Computed values

α′-NaV2O5 by r2SCAN+U → calculated band gap Eg 0.91 eV [measured: optical gap 0.9 eV (single crystal, 300 K, ellipsometry)]
SrTi2C2 in I4/mmm, tetragonal by r²SCAN → lowest Γ-point phonon frequency excluding acoustic modes (imaginary reported as negative) 25.40 cm-1
GeSe in P213 by HSE06 → calculated smallest valence-to-conduction band separation at the same k-point 1.62 eV [measured: GeSe (Pnma): smallest direct gap 1.15 eV (single crystal, room-temperature absorption)]
SrPd3Bi3 in P6_3/m, hexagonal by r2SCAN+rVV10 → E_form -0.46 eV per atom
MgRh6P4 in P-6m2 by r²SCAN → shear modulus μ 57.8 GPa, modulus of elasticity in tension 160 GPa, Poisson's ratio 0.38, volumetric mass density 8.42 g cm⁻³, bulk modulus under hydrostatic loading 221 GPa, AU 1.1
TlZrS2Cl in P2_1/m, monoclinic by r2SCAN+rVV10 shifted to the HSE06 gap → calculated blueshift of the absorption onset from the bandgap 0.38 eV, E_onset (direct absorption, α = 10/μm) 2.80 eV, linear absorption coefficient (direct transitions, 589 nm) 0.47 per μm, theoretical maximum power conversion efficiency of a 0.5 μm thick solar cell from direct absorption 16.9 %
zincite (zinc oxide), substitutional Pd on the Zn site by r2SCAN with HSE06 band edges → donor level (+/0) above Ev 1.45 eV, donor level (+/0) below Ec 1.08 eV, acceptor level (0/-) above Ev 2.46 eV, acceptor level (0/-) below Ec 0.07 eV
C22H32N4O4 in P-1, triclinic by r2SCAN+rVV10 → C11 26.6 GPa, C12 8.0 GPa, C13 8.0 GPa, C22 34.2 GPa, C23 10.5 GPa, C33 15.3 GPa
Na2La2Ti2GeO10 in I4/mmm, tetragonal by r²SCAN → net spin moment 0.00 Bohr magnetons per atom
Y6Ge3S14 in P3, trigonal, n-type carriers by HSE06 + spin-orbit coupling → Seebeck coefficient α for a doping density of 1e+18/cm³ at 300 K -571 uV/K, Seebeck coefficient α for a doping density of 1e+19/cm³ at 300 K -374 uV/K, Seebeck coefficient α for a doping density of 1e+20/cm³ at 300 K -188 uV/K, Seebeck coefficient α for a doping density of 1e+21/cm³ at 300 K -45 uV/K
AuTeO4 in Cmmm, orthorhombic by r2SCAN+rVV10 → lightness in the CIE L*a*b* color space 49, a* (CIELAB colour) 8, color parameter b* 5, metric chroma C*ab 10
Rh2Zn in Cm, monoclinic by r²SCAN → interband imaginary permittivity ε″ at 3 eV 13, interband imaginary permittivity ε″ at 5 eV 6.2
CsMgGaF6 in Imma by r²SCAN → ΔE_hull 0.0 meV/atom, cohesive energy 4.50 eV per atom, volumetric mass density 4.21 g cm⁻³
Ca6Si2Sb in Immm, orthorhombic by r²SCAN → E_form -0.63 eV per atom
Ca2ZnAs2 in Cmc2_1, orthorhombic by r²SCAN → zz component of the Zn electric-field-gradient tensor in its principal axis system -2.65 ×10²¹ V/m², Zn quadrupolar asymmetry parameter ηQ 0.95, magnitude of CQ(Zn) 7.82 MHz, highest Zn NQR frequency 2.08 MHz
CaSn(PO4)2 in P-3, trigonal by r²SCAN → electron mass m* in the basal (ab) plane 0.65 m_e, electron effective mass along c 0.58 m_e
anti-Ruddlesden-Popper Sr4Sb2O in I4/mmm, tetragonal by r2SCAN+rVV10 shifted to the HSE06 gap → calculated blueshift of the absorption onset from the bandgap 0.16 eV, E_onset (direct absorption, α = 10/μm) 2.41 eV, linear absorption coefficient (direct transitions, 589 nm) 4.9 per μm, theoretical maximum power conversion efficiency of a 0.5 μm thick solar cell from direct absorption 25.3 %
Ti4MnBi2 in I4/mcm, tetragonal by r²SCAN → magnitude of CQ(Mn) 10.6 MHz, highest Mn NQR frequency 3.19 MHz, zz component of the Bi electric-field-gradient tensor in its principal axis system 19.3 ×10²¹ V/m², Bi quadrupolar asymmetry parameter ηQ 0.39, magnitude of CQ(Bi) 197 MHz, highest Bi NQR frequency 32.5 MHz
LiBaAs in P6_3/mmc, hexagonal by the study of doping limits (r2SCAN, against HSE06's band edges) → p-type doping limit relative to the valence band maximum -0.41 eV, upper limit of the Fermi level under n-type doping, measured down from the CBM -0.25 eV
BiSbTe2S in R3m, rhombohedral, n-type carriers by r2SCAN + spin-orbit coupling (remark: The undoped crystal's own electrons and holes change the coefficient by 10 μV/K or more up to 10¹⁸ per cm³ at 300 K, up to 10¹⁹ at 600 K and up to 10¹⁹ at 900 K, and the second set's often at heavier doping and lower temperature too. Those values hang on the gap, and on giving electrons and holes the same relaxation time. r2SCAN usually makes a gap too narrow. HSE06 gives these bands a gap of 0.05 eV) → Seebeck coefficient α for a doping density of 1e+19/cm³ at 300 K -98 uV/K, Seebeck coefficient α for a doping density of 1e+20/cm³ at 300 K -47 uV/K
Ti11OsB24 in R-3m, rhombohedral, (01-11) face by r²SCAN → surface energy γ 2.89 J m-2
MgGa2GeN4 in I-42m, tetragonal, missing N atom by r2SCAN with HSE06 band edges → ZPL energy for hole capture by the 0 charge state 2.81 eV, dFC (hole capture, initial charge state 0) 0.67 eV, mean phonon energy of the q → q + 1 hole-capture transition with q = 0 53 meV, lower limit of the Huang-Rhys parameter for hole capture at q = 0 12.8, crossing-point barrier for nonradiative multiphonon hole capture by the center in charge state 0 1.71 eV, peak photon energy emitted if hole capture by the 0 charge state is radiative 2.14 eV
Y3Sn4 in Cmcm, orthorhombic by r²SCAN (remark: metallic, and in good metals electrons carry most of the heat) → bulk modulus divided by modulus of rigidity 1.70, longitudinal sound velocity 4.29 km s⁻¹, transverse sound velocity 2.46 km s⁻¹, mean sound velocity vm 2.74 km s⁻¹, TD 270 K, minimum lattice thermal conductivity 0.56 W/m-K
Bi2SbSe3 in P-3m1, trigonal by r2SCAN+rVV10 → reflectance at 450 nm 61 %, reflectance at 550 nm 53 %, reflectance at 633 nm 48 %, reflectance at 650 nm 47 %